First-principles data

Crystal & Space group & System & Method & Remark & Result & measured \\
\hline
Hf₄NbC₄ & I4/m, no. 87 & biaxially strained by -1% in the (001) plane & DFT-r2SCAN & - & a-axis lattice constant 7.183 angstrom; cell length c 4.648 angstrom; mass density 11.84 g/cm^3; average distance from each atom to its closest neighbor 2.190 angstrom; distance from hafnium to the closest atom in its first coordination shell 2.184 angstrom; distance from hafnium to the furthest atom in its first coordination sphere 2.343 angstrom & - \\
SrAgAs & P6₃/mmc, no. 194 & - & DFT-r2SCAN & - & a-axis lattice constant 4.536 angstrom; cell length c 8.398 angstrom; mass density 6.000 g/cm^3; average distance from each atom to its closest neighbor 2.865 angstrom & a = 4.529 Å (X-ray diffraction) \\
trirutile Ta₂VO₆ & - & P_O (site 2 of 2), 1/24 substitution & DFT-r2SCAN & not the ground state & a-axis lattice constant 4.785 angstrom; cell length c 9.234 angstrom; average bond length at the dopant site (3 nearest neighbors) 2.361 angstrom; lattice volume change on a per-atom basis 1.940 % & - \\
Ga5N4Sb & R3m & +1% biaxial strain in the (0001) plane & r2SCAN+rVV10 & - & a-axis lattice constant 3.201 angstrom; cell length c 49.68 angstrom; mass density 5.948 g/cm^3; average distance from each atom to its closest neighbor 2.029 angstrom; distance from antimony to the closest atom in its first coordination shell 2.699 angstrom; distance from antimony to the furthest atom in its first coordination sphere 2.699 angstrom & - \\
Ti₃Te & Pm3̄n, no. 223 & - & DFT-r2SCAN & - & a-axis lattice constant 5.186 angstrom; mass density 6.457 g/cm^3; average distance from each atom to its closest neighbor 2.670 angstrom & - \\
Bi₂SbS₄ & Imma, no. 74 & - & DFT-r2SCAN & - & a-axis lattice constant 7.908 angstrom; unit cell dimension b 11.14 angstrom; cell length c 8.452 angstrom; mass density 5.959 g/cm^3; average distance from each atom to its closest neighbor 2.805 angstrom; distance from bismuth to the closest atom in its first coordination shell 2.787 angstrom & - \\
calcite-type magnesium carbonate & - & - & DFT-PBEsol & - & a-axis lattice constant 4.649 angstrom; cell length c 14.932 angstrom & a = 4.633, c = 15.016 Å (magnesite) \\